MnO6Sr2W [P21/c], element: O / harmonic phonons in HSE06 (as a correction to r2SCAN's, with PBEsol+U's Born charges) / first phononic band gap edge ratio ω_top/ω_bottom from HSE06 (1 when there is no gap): 1.11 / zero-point vibrational energy calculated with HSE06: 57.5 meV atom⁻¹ / phonon entropy at 298 K calculated with the HSE06 hybrid functional: 237 J/(mol K) / C_V (298 K, harmonic, HSE06): 201 J/(mol K) / O-projected mean phonon frequency ⟨ω⟩ from HSE06: 409 cm-1 / HSE06 mean force constant of O: 195 N/m
Ta2Os4ZnSn [P4/mmm], element: Sn / harmonic phonons in HSE06 (as a correction to r2SCAN's) / first phononic band gap edge ratio ω_top/ω_bottom from HSE06 (1 when there is no gap): 1 / zero-point vibrational energy calculated with HSE06: 29.7 meV atom⁻¹ / phonon entropy at 298 K calculated with the HSE06 hybrid functional: 265.6 J/(mol K) / C_V (298 K, harmonic, HSE06): 189.6 J/(mol K) / average vibrational frequency of Sn (HSE06): 186 cm-1 / HSE06 mean force constant of Sn: 260 N/m
Li9O4 [P-31m], element: O / harmonic phonons in HSE06 (as a correction to r2SCAN's) / first phononic band gap edge ratio ω_top/ω_bottom from HSE06 (1 when there is no gap): 1 / zero-point vibrational energy calculated with HSE06: 79.0 meV atom⁻¹ / phonon entropy at 298 K calculated with the HSE06 hybrid functional: 166 J/(mol K) / C_V (298 K, harmonic, HSE06): 229 J/(mol K) / O-projected mean phonon frequency ⟨ω⟩ from HSE06: 376 cm-1 / HSE06 mean force constant of O: 145 N/m
Sc2TiO5 [Cmcm], element: O / harmonic phonons in HSE06 (as a correction to r2SCAN's) / first phononic band gap edge ratio ω_top/ω_bottom from HSE06 (1 when there is no gap): 1 / zero-point vibrational energy calculated with HSE06: 72.2 meV atom⁻¹ / phonon entropy at 298 K calculated with the HSE06 hybrid functional: 129.6 J/(mol K) / C_V (298 K, harmonic, HSE06): 148.0 J/(mol K) / O-projected mean phonon frequency ⟨ω⟩ from HSE06: 439 cm-1 / HSE06 mean force constant of O: 215 N/m
3C-CSi [F-43m] / harmonic phonons in HSE06 (as a correction to r2SCAN's) / first phononic band gap edge ratio ω_top/ω_bottom from HSE06 (1 when there is no gap): 1.17 / zero-point vibrational energy calculated with HSE06: 113.3 meV atom⁻¹ / phonon entropy at 298 K calculated with the HSE06 hybrid functional: 16.0 J/(mol K) / C_V (298 K, harmonic, HSE06): 26.2 J/(mol K); vs lab value: standard entropy 16.5 J/(mol K) (cubic, 298 K), heat capacity 27 J/(mol K) (3C, 298 K)
O5Y2Zr [Pnma] / harmonic phonons in HSE06 (as a correction to r2SCAN's) / first phononic band gap edge ratio ω_top/ω_bottom from HSE06 (1 when there is no gap): 1 / zero-point vibrational energy calculated with HSE06: 64.0 meV atom⁻¹ / phonon entropy at 298 K calculated with the HSE06 hybrid functional: 148.0 J/(mol K) / C_V (298 K, harmonic, HSE06): 156.0 J/(mol K)
H2Mg [Pa-3] / harmonic phonons in HSE06 (as a correction to r2SCAN's) / first phononic band gap edge ratio ω_top/ω_bottom from HSE06 (1 when there is no gap): 1.19 / zero-point vibrational energy calculated with HSE06: 137.6 meV atom⁻¹ / phonon entropy at 298 K calculated with the HSE06 hybrid functional: 31.8 J/(mol K) / C_V (298 K, harmonic, HSE06): 34.5 J/(mol K); vs lab value: H2Mg (P42/mnm): standard entropy 31.1 J/(mol K) (single crystal, 298 K), heat capacity 35.4 J/(mol K) (298.15 K, evaluated compilation)